Within HSE06, dicesium sulfide (Cs2S) (P6_3/mmc) is found to have a theoretical band gap of 3.24 eV.

Within r2SCAN+rVV10 with HSE06 band edges, the tellurium vacancy in Ag2HgGeTe2Se2 (C2) (at the allowed chemical potentials that minimize its formation energy) (remark: further charges may be stable) is found to have a defect formation energy with EF halfway between the VBM and CBM of 1.39 eV.

Zr2Nb2Zn (I4/mmm) (spin-orbit: if heavy) was studied in r2SCAN with the coupling to phonons, where its Sommerfeld coefficient γ (r2SCAN, SOC-corrected where applicable) equals 28.32 mJ/(mol K²).

Fluorine substituting for oxygen in K2(OH)Br (P2_1/m) (at the allowed chemical potentials that minimize its formation energy) was studied in r2SCAN with HSE06 band edges, where its defect formation energy with EF halfway between the VBM and CBM equals 1.93 eV.

RhIr2Mg3 (P4/mmm) was studied in HSE06, where its lowest zone-center optical phonon frequency (negative if imaginary) equals 92.85 cm-1.

Hf2WN3 (Immm) was studied in SCAN, where its theoretical band gap equals 0.00 eV.

Y3Mg3Co (Fd-3m) was studied in r²SCAN, where its net spin moment equals 0.00 Bohr magnetons per atom.

NaErWMoO8 (I-4) was studied in HSE06 (remark: 4f levels left out), where its theoretical band gap equals 4.73 eV.

Within r²SCAN, Ca3AuIn3Si2 (P-62m) is found to have a mean imaginary part of the interband dielectric function from 800 to 2500 nm of 21.

phosphorene on MgPSe3 was studied in HSE06 with r2SCAN's spin-orbit shift, where its theoretical band gap Eg of the bottom layer equals 3.039 eV and its theoretical band gap Eg of the top layer equals 1.554 eV.

HfZr3C2 (P4_332) was studied in r²SCAN, where its formation energy from the elements equals -0.75 eV per atom.

Within r2SCAN+rVV10, Fm-3m Co2MnSn(111) on Fd-3m C(111), fit 2 is found to have a shortest nearest-neighbour distance across the interface of 2.00 Å.

Within r²SCAN, Y3Ni7B2 (R-3m) is found to have an electric field gradient Vzz at B of -0.30 ×10²¹ V/m², a B quadrupolar asymmetry parameter ηQ of 0.00, a B quadrupolar coupling constant CQ (absolute value) of 0.298 MHz and a frequency of the uppermost B NQR line of 0.149 MHz.

SrCaPt10 (Pmmm) was studied in r²SCAN, where its ε2 at 0.5 eV excluding the intraband (Drude) term equals 116, its ε2 at 0.75 eV excluding the intraband (Drude) term equals 56, its ε2 at 1 eV excluding the intraband (Drude) term equals 55, its ε2 at 1.25 eV excluding the intraband (Drude) term equals 38, its ε2 at 1.5 eV excluding the intraband (Drude) term equals 28 and its ε2 at 2 eV excluding the intraband (Drude) term equals 21.

LiLuS2 (R-3m) (-1.5% equibiaxial strain in (0001)) was studied in LDA, where its theoretical band gap equals 1.49 eV.

Within PET-OMat-S (machine-learned potential), Hf3NbCN3 (I4mm) is found to have a lowest zone-center optical phonon frequency (negative if imaginary) of 121.2 cm-1.

Within r²SCAN, Nb3Fe5Co3Al (P3m1) is found to have an occupation n_3p per Al atom of 2.6 and an Al 3p-band center vs. EF (occupied states) of -3.60 eV.

Experiment gives FeVMoO7 (P-1) a volume of 14.30 Å³/atom (153 K, diffraction). FeVMoO7 (P-1) was studied in r2SCAN+U, where its volume equals 14.4 Å^3/atom.

Within r²SCAN, BaSrIn2 (Pmm2) is found to have a shear modulus of 12.7 GPa, an elastic modulus (E) of 32.6 GPa, a Poisson ratio of 0.28, a calculated density of 5.34 g/cm^3, a bulk modulus of 23.9 GPa and an elastic anisotropy index Aᵁ of 1.3.

spinel MgIn2O4 (Fd-3m) was studied in r²SCAN, where its elastic constant C11 equals 214 GPa, its elastic constant C12 equals 115 GPa and its elastic constant C44 equals 78.1 GPa.

KPd2Bi2 (C2/m) was studied in r2SCAN+rVV10, where its Drude plasma energy ħΩ_p equals 3.91 eV, its √⟨v_F²⟩ equals 5.64 ×10⁵ m/s, its product of resistivity and mean free path equals 18.8 ×10⁻¹⁶ Ω m², its minimum unscreened plasma frequency equals 3.19 eV, its maximum Drude plasma frequency equals 4.62 eV and its ρλ product along the best axis equals 13.6 ×10⁻¹⁶ Ω m².

Sc5Mo (Cm) was studied in r²SCAN, where its ρλ along the worst axis equals 127 ×10⁻¹⁶ Ω m².

Within r2SCAN+rVV10, CrMoSe2S2 (P-6m2) is found to have a spontaneous polarization Ps of 0.0 μC/cm².

Within GGA-PBEsol, CdHgZn2Te4 (Pm) is found to have a calculated density of 6.393 g/cm^3, an average nearest-neighbour interatomic distance of 2.671 Å, an a-axis lattice constant of 6.278 Å, a lattice constant b of 4.433 Å, a c-axis length of 8.904 Å and a conventional unit-cell parameter β of 90.03 deg.